Computed values

Formula; Symmetry; Case; Functional; Remark; Result; expt.
Nb12Bi3Sb; Pmmm; -; r2SCAN; -; density of electronic states at εF 0.32 per eV per atom; -
E-phase Mg3Cr2Al18; -; neutral Al monovacancy, site 96g at 0.06 0.06 0.33, Al-rich; r2SCAN; -; "unrelaxed formation energy E_f 1.01 eV; change in net magnetic moment -0.1 Bohr magnetons"; -
c-Na3SbS4; -; negative charge carriers (e⁻); HSE06 + spin-orbit coupling; -; "Seebeck coefficient at 300 K and a carrier concentration of 1e+18 cm⁻³ -463 μV K⁻¹; Seebeck coefficient at 300 K and a carrier concentration of 1e+19 cm⁻³ -275 μV K⁻¹; Seebeck coefficient at 300 K and a carrier concentration of 1e+20 cm⁻³ -122 μV K⁻¹; Seebeck coefficient at 300 K and a carrier concentration of 1e+21 cm⁻³ -64 μV K⁻¹"; -
Ti2VTeSe4; P-1; -; r2SCAN+rVV10; -; "density ρ 5.71 g/cc; ΔE vs. competing phases 49 meV atom⁻¹; cohesive energy 4.64 eV per atom; DOS(EF) 0.07 per eV per atom"; -
AgCu2GaTe4; I-42m; +2% biaxial strain in the (001) plane, other dimensions held; HSE06; -; computed band-gap energy 0.00 eV; -
MoBr3; P63/mcm; -; r2SCAN + spin-orbit coupling; -; "anisotropy constant K -0.55 MJ/m³; magnetocrystalline anisotropy energy -0.41 meV per magnetic atom"; -
Na2SrV4O12; P4/nbm; -; r2SCAN; -; "electronic dielectric constant 3.28; lattice contribution to the static dielectric constant 4.48; real part of the refractive index 1.81; Δn 0.156; sub-bandgap reflectance 0.083; clamped-ion polarisability 28.6 Å³ per formula unit"; -
Hf5TiC6; C2/m; -; r2SCAN; -; volume per atom 12.1 Å^3/atom; -
B3 BeTe; -; +2.25% shear strain between [110] and [001]; PBEsol; -; "lowest zone-centre optic mode frequency (negative when imaginary) 463.7 cm^-1; direction-averaged optical dielectric constant 7.540; isotropically averaged refractive index n(λ → ∞) 2.746"; unstrained BeTe (F-43m): electronic permittivity 6.9, refractive index 2.65 (at 589 nm)
Sr4Ca2SnGeSe8; C2/m; +1.2% shear strain between [001] and [010]; r2SCAN; -; "strain energy per atom 0.622 meV atom⁻¹; shear stress component 0.587 GPa"; -
Li2Sr3Tl; P-3m1; -; r2SCAN; -; "plasma energy ħω_p 2.08 eV; √⟨v_F²⟩ 2.90 ×10⁵ m/s; resistivity–mean free path product (ρλ) 35.8 ×10⁻¹⁶ Ω m²; ωp,min 2.05 eV; highest plasma frequency ωp in any direction 2.09 eV; resistivity scaling figure of merit ρλ for the best axis 34.7 ×10⁻¹⁶ Ω m²"; -
TlAcSnCl6; P42nm; -; r2SCAN+rVV10; -; computed direct band gap with SOC 3.68 eV; -
cubic ThO2; -; -; r2SCAN; -; B0 200 GPa; bulk modulus 193 GPa (fluorite)
hexagonal La2O3; P-3m1; Y on La's site next to interstitial H; HSE06; -; "ε(+/-) − Ev 3.42 eV; Ec − ε(+/-) 1.89 eV"; -
HfTe2; P-3c1; -; optB86b-vdW; -; "interlayer sliding barrier 0.41 meV/Å²; barrier height for layer gliding (at the higher-barrier gap where there are two) 0.41 meV/Å²"; -
SiSO; I212121; -; r2SCAN; -; average bond length from O to its 2 closest atoms 1.634 Å; -
CuAmOTe; P4/nmm; -; r2SCAN; -; "μ_0M_s 0.90 T; spin polarisation at the Fermi level 70 %"; -
Ca2Pd3Pt3Al4; Cmmm; -; TPSS; doubtful; DOS within ~0.4 eV of EF 0.271 states/eV per atom; -
CsBi3Se5; Pnma; -; r2SCAN0; -; "a 22.907 Å; lattice constant b 4.161 Å; lattice constant c 12.453 Å"; a = 22.74, b = 4.171, c = 12.472 Å (293 K, diffraction, on the paper's own axes)
InGa2N3; Cmc21; N vacancy, site 4a at 0 0.19 0.59; r2SCAN with HSE06 band edges; -; FWHM at 300 K of the luminescence from electron capture by a centre of charge +2 0.45 eV; -
NaLiLa2Ti4O12; P1; -; r2SCAN; -; "per-atom electron population of the occupied O(2p) states 4.9; normalized first moment of the occupied O 2p projected density of states about the VBM -2.24 eV"; -
YScPt2Sb2; Pm; -; r2SCAN; -; "mh at 10° to [100] 0.29 mₑ; hole eff. mass (10° from ab-plane normal) 0.31 mₑ; mh* (∥ b) 0.32 mₑ"; -
RbLiPdF6; P312; -; r2SCAN shifted to the HSE06 gap; -; "RI at 589 nm (polarization ⊥ c) 1.59; refractive index at 589 nm for light polarized along c 1.57"; -
MnPSe4; C2/m; 2D slab, 2 layers; r2SCAN+rVV10; -; total magnetic moment per atom 0.40 Bohr magnetons per atom; -